Computed values

TiCrC2 [R3m]
functional: DFT-PBEsol
c33: 657.0 GPa
c44: 230.0 GPa
ν_VRH: 0.222
isotropic aggregate V_P: 10.16 km/s
transverse elastic wave velocity in the polycrystal: 6.072 km/s
elastic Debye temperature θ_D: 960.8 K

C12H12CaN2O8 [P2_1/c]
functional: r²SCAN+rVV10
average Bader volume of Ca: 11.7 Å3
average Bader volume of C: 9.2 Å3
average Bader volume of O: 17.2 Å3
average Bader volume of N: 9.6 Å3
average Bader volume of H: 4.3 Å3

Sr4Rh2ZrO9 [P321]
functional: DFT-r2SCAN
Pugh's ductility index (B/G): 2.13
longitudinal wave velocity: 5.52 km/s
shear wave velocity: 2.97 km/s
average sound velocity: 3.31 km/s
T_D: 411 K
theoretical minimum κ_L: 1.1 W/(m·K)

Li3Fe2TiO6 [P-1]
functional: r²SCAN+U
energy above the ground-state hull: 46 meV atom⁻¹
calculated density: 4.17 g/cm³

Ba2SrY3Ag3Sn3 [Imm2]
functional: DFT (LDA)
N(E) within ~0.4 eV of E_F: 0.612 states/eV per atom

Ni5Zn2Sb [I4/mmm]
functional: DFT-r2SCAN
absorption cross section per particle volume (C_abs/V) for a small sphere immersed in water, 400 to 700 nm: 23 μm²/μm³
absorption cross section per particle volume (C_abs/V) for a small sphere immersed in water, 700 to 1350 nm: 4.4 μm²/μm³

K3Cu3As2 [R-3m]
functional: DFT-r2SCAN
upper limit of the phonon spectrum: 298 cm^-1
zone-center wavenumber ν_LO of the highest longitudinal mode: 298 cm^-1
phonon band center: 125 cm^-1
Debye temperature from the first moment of the phonon density of states: 239 K
max. phononic bandgap width: 36 cm^-1
energy of zero-point lattice vibrations: 23.2 meV atom⁻¹

MoO3 [R3c]
functional: GW (G₀W₀@r²SCAN)
calculated smallest direct band-gap energy E_g,dir: 4.06 eV
renormalisation factor Z at the valence-band maximum: 0.72
CBM quasiparticle weight Z: 0.77
calculated E_g (with SOC): 3.87 eV
calculated min. direct gap (incl. SOC): 4.01 eV
experiment: MoO3 (orthorhombic alpha-MoO3, Pnma): smallest direct gap = 3.2 eV (nanostructure, diffuse reflectance spectroscopy), band gap = 3.2 eV